First-principles data

crystal; space group; case; functional; remark; result; measured
Cu3HfTe4; P21/m; element: Te; r2SCAN, with a core hole; -; "site-averaged tellurium 3d5/2 XPS binding energy calculated with a core hole 572.37 eV; span of 3d5/2 XPS binding energies over all tellurium sites 0.65 eV"; -
orthorhombic CsHoCoSe3; Cmcm; -; DFT (r2SCAN); -; average on-site plus induced spin moment μ_s per Co 2.85 μB; -
Sr2CuAl; R3m; -; r2SCAN+rVV10; -; "volume-normalized absorption cross section of a small nanosphere in water (400–700 nm) 58 μm²/μm³; volume-normalized absorption cross section of a small nanosphere in water (700–1350 nm) 7.1 μm²/μm³"; -
orthorhombic Bi2GeO5; Cmc21; -; HISS; -; theoretical lowest direct band-gap energy E_dir 4.496 eV; Bi2GeO5 (orthorhombic, Cmc21): optical gap 3.35 eV (powder, nanostructure, from absorption edge near 370 nm, nanosheet microflowers, UV-vis diffuse reflectance)
cubic Sr2LaNbO6; Fm-3m; -; r2SCAN+D3(BJ)-ATM; -; "wavenumber of the lowest-lying optical phonon at the Brillouin zone centre (negative if imaginary) -211.7 cm-1; average high-frequency dielectric constant 4.233; directionally averaged long-wavelength refractive index 2.058; n_e − n_o 0.000"; -
monoclinic Mg5Zn3S8; Pm; -; DFT-PBEsol; -; electron effective mass 0.22 mₑ; -
CrSCl; Pmmn; +1% biaxial strain in the (001) plane; hybrid DFT (HSE06); -; net spin moment 1.0 μB/atom; -
Na2GeTeO6; R-3; on the lattice of Na2TiTeO6; MACE-MPA-0 (machine-learned potential); without LO-TO splitting; highest-frequency Γ mode without LO–TO splitting 674 cm-1; -
chalcopyrite CuBS2; -; +1.5% (100) biaxial strain; HISS; -; theoretical lowest direct band-gap energy E_dir 3.350 eV; CuBS2 (I-42d): optical gap 3.61 eV (at an unstated temperature, by diffuse reflectance, on a powder)
monoclinic Sr2MgBr6; P21/c; -; r2SCAN+rVV10 shifted to the HSE06 gap; -; "direct absorption edge (α = 1 μm⁻¹) 5.70 eV; theoretical onset–gap separation (E_onset − E_gap) 0.10 eV; direct absorption edge (α = 10 μm⁻¹) 6.43 eV; α at 589 nm (direct transitions only) 0.00 per μm; photovoltaic efficiency limit of a 0.5 μm film from direct optical transitions 0.0 %"; -
Ti3CuAl2C; Fd-3m; -; DFT (r2SCAN); -; "2p-projected electron count per C site in the occupied bands 3.4; band center ε_2p − E_F of occupied C states -3.40 eV"; -
C8H8FNO2; P21/c; -; r2SCAN+rVV10; -; "first-neighbor distance r(H–N) 1.04 Å; first-neighbor distance r(C–H) 1.08 Å; first-neighbor distance r(C–O) 1.25 Å; first-neighbor distance r(C–F) 1.35 Å; shortest C–C bond length 1.38 Å"; -